DFT results

Task: estimate the DFT (PBEsol) result for BiAuSrBa (F4̄3m, #216).
Answer: softest optical mode frequency at q = 0 (negative if unstable) 35.40 cm⁻¹, mean linear expansion coefficient α at 300 K 21.82 ×10⁻⁶ K⁻¹, macroscopic Grüneisen parameter at 300 K 1.949, constant-pressure heat capacity at 300 K 102.48 J/(mol K), S(298.15 K) 223.68 J/(mol K) and optical birefringence (extraordinary minus ordinary) 0.000

Task: estimate the DFT (r2SCAN) result for Mg₄BaGe₃ (P4/mmm, #123).
Answer: softest optical mode frequency at q = 0 (negative if unstable) 77.68 cm⁻¹, mean linear expansion coefficient α at 300 K 14.77 ×10⁻⁶ K⁻¹, macroscopic Grüneisen parameter at 300 K 1.390, constant-pressure heat capacity at 300 K 191.12 J/(mol K) and S(298.15 K) 262.80 J/(mol K)

Q: What does DFT (r2SCAN) give for Al₆CuLa (P4/mmm, #123)?
A: The softest optical mode frequency at q = 0 (negative if unstable) is 76.18 cm⁻¹, the mean linear expansion coefficient α at 300 K is 12.35 ×10⁻⁶ K⁻¹, the macroscopic Grüneisen parameter at 300 K is 1.542, the constant-pressure heat capacity at 300 K is 184.16 J/(mol K) and the S(298.15 K) is 225.04 J/(mol K).

Q: What does DFT (PBEsol) give for VTiC₂ (P6̄m2, #187)?
A: The softest optical mode frequency at q = 0 (negative if unstable) is 328.2 cm⁻¹, the mean linear expansion coefficient α at 300 K is 4.285 ×10⁻⁶ K⁻¹, the CTE perpendicular to c at 300 K is 3.808 ×10⁻⁶ K⁻¹, the CTE ∥ c at 300 K is 5.239 ×10⁻⁶ K⁻¹, the macroscopic Grüneisen parameter at 300 K is 1.142 and the constant-pressure heat capacity at 300 K is 68.76 J/(mol K).

Q: What does DFT (PBEsol) give for AlInSc₂N₄ (P2/m, #10)?
A: The softest optical mode frequency at q = 0 (negative if unstable) is 147.8 cm⁻¹, the mean clamped-ion dielectric constant is 8.498, the mean linear expansion coefficient α at 300 K is 9.787 ×10⁻⁶ K⁻¹, the macroscopic Grüneisen parameter at 300 K is 2.117, the constant-pressure heat capacity at 300 K is 157.28 J/(mol K) and the S(298.15 K) is 140.24 J/(mol K).

Q: What does PET-OMAD-S (machine-learned potential) give for wurtzite GaAs (P63mc)?
A: The softest optical mode frequency at q = 0 (negative if unstable) is 51.49 cm⁻¹, the mean linear expansion coefficient α at 300 K is 3.612 ×10⁻⁶ K⁻¹, the CTE perpendicular to c at 300 K is 3.883 ×10⁻⁶ K⁻¹, the CTE ∥ c at 300 K is 3.070 ×10⁻⁶ K⁻¹, the macroscopic Grüneisen parameter at 300 K is 0.410 and the constant-pressure heat capacity at 300 K is 46.76 J/(mol K).
Experimentally, GaAs (F-43m) has a linear thermal expansion coefficient of 5.73 10⁻⁶/K (295 K) and a Grüneisen parameter of 0.75 (high-temperature value, thermal expansion). Experimentally, GaAs (cubic, F-43m) has a linear thermal expansion coefficient of 5.9 10⁻⁶/K. Experimentally, GaAs (zincblende, F-43m) has a linear thermal expansion coefficient of 6 10⁻⁶/K and a heat capacity of 50.6 J/(mol K) (300 K).

Q: What does DFT (PBEsol) give for Ta₃B₂ (P4/mbm, #127)?
A: The softest optical mode frequency at q = 0 (negative if unstable) is 144.9 cm⁻¹, the mean linear expansion coefficient α at 300 K is 4.889 ×10⁻⁶ K⁻¹, the macroscopic Grüneisen parameter at 300 K is 1.510, the constant-pressure heat capacity at 300 K is 101.60 J/(mol K) and the S(298.15 K) is 109.90 J/(mol K).

Task: estimate the PET-OMAD-S (machine-learned potential) result for orthorhombic stannous sulfide (SnS) (Pnma, #62) (pressure: 3 GPa).
Answer: softest optical mode frequency at q = 0 (negative if unstable) 33.43 cm⁻¹, mean linear expansion coefficient α at 300 K 9.170 ×10⁻⁶ K⁻¹, macroscopic Grüneisen parameter at 300 K 0.881, constant-pressure heat capacity at 300 K 47.72 J/(mol K) and S(298.15 K) 75.30 J/(mol K)
In the lab, SnS (B29, Pnma) at ambient pressure shows a heat capacity of 49.3 J/(mol K) (298.15 K). In the lab, SnS (Pnma) at ambient pressure shows a standard entropy of 77 J/(mol K) (298 K, marked uncertain). In the lab, SnS (α, Pnma) at ambient pressure shows a linear thermal expansion coefficient of 14.1 10⁻⁶/K (300 K, average over axes).

Q: What does DFT (r2SCAN) give for MgCd2S2Se (Imm2)?
A: The softest optical mode frequency at q = 0 (negative if unstable) is 50.25 cm⁻¹, the mean linear expansion coefficient α at 300 K is 3.776 ×10⁻⁶ K⁻¹, the macroscopic Grüneisen parameter at 300 K is 0.435, the constant-pressure heat capacity at 300 K is 138.60 J/(mol K) and the S(298.15 K) is 210.42 J/(mol K).

Q: What does DFT (r2SCAN) give for NbCu₃Se₂Te₂ (Cmm2, #35)?
A: The softest optical mode frequency at q = 0 (negative if unstable) is 53.31 cm⁻¹, the mean linear expansion coefficient α at 300 K is 13.44 ×10⁻⁶ K⁻¹, the macroscopic Grüneisen parameter at 300 K is 0.921, the constant-pressure heat capacity at 300 K is 192.00 J/(mol K) and the S(298.15 K) is 299.68 J/(mol K).

Q: What does DFT (r2SCAN) give for germanium(IV) oxide (GeO₂) (I4₁/amd, #141)?
A: The softest optical mode frequency at q = 0 (negative if unstable) is 181.0 cm⁻¹, the mean linear expansion coefficient α at 300 K is 3.991 ×10⁻⁶ K⁻¹, the macroscopic Grüneisen parameter at 300 K is 0.867, the constant-pressure heat capacity at 300 K is 51.51 J/(mol K) and the S(298.15 K) is 44.37 J/(mol K).
Measurements on GeO2 (amorphous) find a Grüneisen parameter of 0.2 (293 K). Measurements on GeO2 (amorphous, fused GeO2) find a linear thermal expansion coefficient of 7.6 10⁻⁶/K. Measurements on GeO2 (hexagonal, P3121) find a heat capacity of 52.1 J/(mol K). Measurements on GeO2 (α, tetragonal, P42/mnm) find a standard entropy of 40 J/(mol K).

Task: estimate the DFT (PBEsol) result for Cd₂CaAs₂ (P3̄m1, #164).
Answer: softest optical mode frequency at q = 0 (negative if unstable) 63.75 cm⁻¹, mean linear expansion coefficient α at 300 K 15.24 ×10⁻⁶ K⁻¹, CTE perpendicular to c at 300 K 12.73 ×10⁻⁶ K⁻¹, CTE ∥ c at 300 K 20.27 ×10⁻⁶ K⁻¹, macroscopic Grüneisen parameter at 300 K 1.495 and constant-pressure heat capacity at 300 K 122.85 J/(mol K)

Task: estimate the PET-OMAD-S (machine-learned potential) result for Al₂PtLi (Fm3̄m, #225).
Answer: softest optical mode frequency at q = 0 (negative if unstable) 191.5 cm⁻¹, mean linear expansion coefficient α at 300 K 12.33 ×10⁻⁶ K⁻¹, macroscopic Grüneisen parameter at 300 K 1.714, constant-pressure heat capacity at 300 K 88.08 J/(mol K) and S(298.15 K) 101.92 J/(mol K)

Q: What does DFT (PBEsol) give for molybdenum (Mo) (Fddd, #70)?
A: The softest optical mode frequency at q = 0 (negative if unstable) is 136.8 cm⁻¹, the mean linear expansion coefficient α at 300 K is 5.449 ×10⁻⁶ K⁻¹, the macroscopic Grüneisen parameter at 300 K is 1.685, the constant-pressure heat capacity at 300 K is 24.18 J/(mol K) and the S(298.15 K) is 31.93 J/(mol K).
When Mo (Im-3m) is measured, the heat capacity is 5.61 cal/(mol K) (298.16 K) and the standard entropy is 28.7 J/(mol K) (298.15 K, evaluated compilation). When Mo (bcc, Im-3m) is measured, the linear thermal expansion coefficient is 5 10⁻⁶/K (273 to 373 K) and the Grüneisen parameter is 1.57 (298 K, from expansion, compressibility and heat capacity).

Task: estimate the DFT (r2SCAN) result for IrZrP (F4̄3m, #216).
Answer: softest optical mode frequency at q = 0 (negative if unstable) 198.0 cm⁻¹, mean linear expansion coefficient α at 300 K 6.845 ×10⁻⁶ K⁻¹, macroscopic Grüneisen parameter at 300 K 1.773, constant-pressure heat capacity at 300 K 69.48 J/(mol K) and S(298.15 K) 89.01 J/(mol K)

Task: estimate the DFT (r2SCAN) result for PtTiSi (Pnma, #62).
Answer: softest optical mode frequency at q = 0 (negative if unstable) 75.94 cm⁻¹, mean linear expansion coefficient α at 300 K 7.830 ×10⁻⁶ K⁻¹, macroscopic Grüneisen parameter at 300 K 1.926, constant-pressure heat capacity at 300 K 67.23 J/(mol K) and S(298.15 K) 80.61 J/(mol K)

Task: estimate the DFT (PBEsol) result for SnCuAu (I4/mmm, #139).
Answer: softest optical mode frequency at q = 0 (negative if unstable) 36.83 cm⁻¹, mean linear expansion coefficient α at 300 K 19.34 ×10⁻⁶ K⁻¹, macroscopic Grüneisen parameter at 300 K 2.728, constant-pressure heat capacity at 300 K 77.04 J/(mol K) and S(298.15 K) 135.81 J/(mol K)

Task: estimate the DFT (r2SCAN) result for Ag3Ga (P-6m2).
Answer: softest optical mode frequency at q = 0 (negative if unstable) 48.03 cm⁻¹, mean linear expansion coefficient α at 300 K 21.68 ×10⁻⁶ K⁻¹, CTE perpendicular to c at 300 K 22.95 ×10⁻⁶ K⁻¹, CTE ∥ c at 300 K 19.14 ×10⁻⁶ K⁻¹, macroscopic Grüneisen parameter at 300 K 2.662 and constant-pressure heat capacity at 300 K 103.24 J/(mol K)

Q: What does DFT (PBEsol) give for ZrTaB₄ (P6/mmm, #191)?
A: The softest optical mode frequency at q = 0 (negative if unstable) is 176.1 cm⁻¹, the mean linear expansion coefficient α at 300 K is 5.041 ×10⁻⁶ K⁻¹, the CTE perpendicular to c at 300 K is 3.711 ×10⁻⁶ K⁻¹, the CTE ∥ c at 300 K is 7.701 ×10⁻⁶ K⁻¹, the macroscopic Grüneisen parameter at 300 K is 1.511 and the constant-pressure heat capacity at 300 K is 98.16 J/(mol K).

Q: What does DFT (r2SCAN) give for Cr₂Ta (Fd3̄m, #227)?
A: The softest optical mode frequency at q = 0 (negative if unstable) is 155.1 cm⁻¹, the mean linear expansion coefficient α at 300 K is 5.494 ×10⁻⁶ K⁻¹, the macroscopic Grüneisen parameter at 300 K is 1.520, the constant-pressure heat capacity at 300 K is 70.68 J/(mol K) and the S(298.15 K) is 86.04 J/(mol K).
When it is measured, the standard entropy is 88.1 J/(mol K) (cubic, 298 K). When Cr2Ta (phase not stated) is measured, the heat capacity is 17.34 cal/(mol K) (298 K).

Task: estimate the DFT (PBEsol) result for GaIn2As2Sb (I-4m2).
Answer: softest optical mode frequency at q = 0 (negative if unstable) 33.04 cm⁻¹, mean linear expansion coefficient α at 300 K 5.724 ×10⁻⁶ K⁻¹, macroscopic Grüneisen parameter at 300 K 0.655, constant-pressure heat capacity at 300 K 143.46 J/(mol K) and S(298.15 K) 236.70 J/(mol K)

Task: estimate the DFT (r2SCAN) result for Hf3ZrO (Pm-3m).
Answer: softest optical mode frequency at q = 0 (negative if unstable) 116.6 cm⁻¹, mean linear expansion coefficient α at 300 K 7.218 ×10⁻⁶ K⁻¹, macroscopic Grüneisen parameter at 300 K 1.464, constant-pressure heat capacity at 300 K 117.40 J/(mol K) and S(298.15 K) 171.50 J/(mol K)

Task: estimate the PET-OMAD-S (machine-learned potential) result for Ru₃Ti (Pm3̄m, #221).
Answer: softest optical mode frequency at q = 0 (negative if unstable) 138.2 cm⁻¹, mean linear expansion coefficient α at 300 K 9.154 ×10⁻⁶ K⁻¹, macroscopic Grüneisen parameter at 300 K 2.483, constant-pressure heat capacity at 300 K 96.40 J/(mol K) and S(298.15 K) 133.56 J/(mol K)

Q: What does DFT (PBEsol) give for WTi (P4/nmm, #129)?
A: The softest optical mode frequency at q = 0 (negative if unstable) is 126.8 cm⁻¹, the mean linear expansion coefficient α at 300 K is 5.891 ×10⁻⁶ K⁻¹, the macroscopic Grüneisen parameter at 300 K is 1.275, the constant-pressure heat capacity at 300 K is 49.38 J/(mol K) and the S(298.15 K) is 66.80 J/(mol K).

Q: What does DFT (PBEsol) give for dimagnesium iron hexahydride (Mg₂FeH₆) (Fm3̄m, #225) (pressure: 20 GPa)?
A: The softest optical mode frequency at q = 0 (negative if unstable) is 299.0 cm⁻¹, the mean linear expansion coefficient α at 300 K is 7.364 ×10⁻⁶ K⁻¹, the macroscopic Grüneisen parameter at 300 K is 1.278, the constant-pressure heat capacity at 300 K is 88.290 J/(mol K) and the S(298.15 K) is 65.745 J/(mol K).
When Mg2FeH6 (Fm-3m) at ambient pressure is measured, the linear thermal expansion coefficient is 19.5 10⁻⁶/K (powder, 295 K, high-temperature X-ray diffraction).

Task: estimate the DFT (PBEsol) result for In₂PBi (I4̄2d, #122).
Answer: softest optical mode frequency at q = 0 (negative if unstable) 32.11 cm⁻¹, mean linear expansion coefficient α at 300 K 3.915 ×10⁻⁶ K⁻¹, macroscopic Grüneisen parameter at 300 K 0.447, constant-pressure heat capacity at 300 K 94.68 J/(mol K) and S(298.15 K) 167.64 J/(mol K)

Q: What does PET-OMAD-S (machine-learned potential) give for cotunnite (PbCl2) (Pnma) (at 4 GPa)?
A: The softest optical mode frequency at q = 0 (negative if unstable) is 27.72 cm⁻¹, the mean linear expansion coefficient α at 300 K is 17.58 ×10⁻⁶ K⁻¹, the macroscopic Grüneisen parameter at 300 K is 1.641, the constant-pressure heat capacity at 300 K is 73.86 J/(mol K) and the S(298.15 K) is 124.80 J/(mol K).
Measurements on PbCl2 (C23, Pnma) at ambient pressure find a heat capacity of 77.1 J/(mol K) (298.15 K). Measurements on PbCl2 (Pnma) at ambient pressure find a linear thermal expansion coefficient of 31 10⁻⁶/K (293 to 393 K) and a standard entropy of 136 J/(mol K) (298.15 K, evaluated compilation).

Q: What does PET-OMAD-S (machine-learned potential) give for SrBa₂B₂O₆ (R3̄m, #166)?
A: The softest optical mode frequency at q = 0 (negative if unstable) is 76.29 cm⁻¹, the mean linear expansion coefficient α at 300 K is 8.971 ×10⁻⁶ K⁻¹, the macroscopic Grüneisen parameter at 300 K is 1.003, the constant-pressure heat capacity at 300 K is 199.4 J/(mol K) and the S(298.15 K) is 252.3 J/(mol K).

Task: estimate the PET-OMAD-S (machine-learned potential) result for TiW₃ (Pm3̄n, #223).
Answer: softest optical mode frequency at q = 0 (negative if unstable) 108.6 cm⁻¹, mean linear expansion coefficient α at 300 K 4.768 ×10⁻⁶ K⁻¹, macroscopic Grüneisen parameter at 300 K 1.469, constant-pressure heat capacity at 300 K 93.68 J/(mol K) and S(298.15 K) 127.24 J/(mol K)

Task: estimate the DFT (PBEsol) result for disilver telluride (Ag₂Te) (P2₁2₁2₁, #19).
Answer: softest optical mode frequency at q = 0 (negative if unstable) 26.36 cm⁻¹, mean linear expansion coefficient α at 300 K 17.80 ×10⁻⁶ K⁻¹, macroscopic Grüneisen parameter at 300 K 1.919, constant-pressure heat capacity at 300 K 75.60 J/(mol K) and S(298.15 K) 144.39 J/(mol K)
In experiments on Ag2Te (P21/c), the heat capacity is 20.9 cal/(mol K) (298 K). In experiments on Ag2Te (orthorhombic), the standard entropy is 153.6 J/(mol K) (298 K).

Task: estimate the PET-OMAD-S (machine-learned potential) result for BeCd₂SeTe₂ (Imm2, #44).
Answer: softest optical mode frequency at q = 0 (negative if unstable) 36.10 cm⁻¹, mean linear expansion coefficient α at 300 K 6.931 ×10⁻⁶ K⁻¹, macroscopic Grüneisen parameter at 300 K 0.734, constant-pressure heat capacity at 300 K 140.76 J/(mol K) and S(298.15 K) 238.50 J/(mol K)

Q: What does PET-OMAD-S (machine-learned potential) give for Mo₂TaTi (F4̄3m, #216)?
A: The softest optical mode frequency at q = 0 (negative if unstable) is 157.1 cm⁻¹, the mean linear expansion coefficient α at 300 K is 6.707 ×10⁻⁶ K⁻¹, the macroscopic Grüneisen parameter at 300 K is 1.609, the constant-pressure heat capacity at 300 K is 94.28 J/(mol K) and the S(298.15 K) is 125.24 J/(mol K).